Compound, Symmetry, Case, Functional, Result, lab value
Ra2SrMoO6, "I4/m, No. 87", compare: mixture, GGA-PBE, volume per atom (PBE) 16.62 Å³/atom; PBE formation energy -2.562 eV per atom, -
A15 Ta3Sb, -, compare: elements, GGA-PBE, volume per atom (PBE) 18.59 Å³/atom; PBE formation energy -0.097 eV per atom, volume = 18.24 Å³/atom (diffraction)
orthorhombic LiO2, -, compare: mixture, GGA-PBE, volume per atom (PBE) 8.95 Å³/atom; PBE formation energy -0.914 eV per atom; highest PBE-calculated magnetic moment on any atom 0.00 μB, volume = 9.61 Å³/atom (diffraction)
ThNi5, "P6/mmm, No. 191", compare: unasked, GGA-PBE, volume per atom (PBE) 14.11 Å³/atom; PBE formation energy -0.409 eV per atom; highest PBE-calculated magnetic moment on any atom 0.28 μB, "volume = 13.96 Å³/atom (diffraction), formation enthalpy = -208.8 kJ/mol (high-temperature direct synthesis calorimetry)"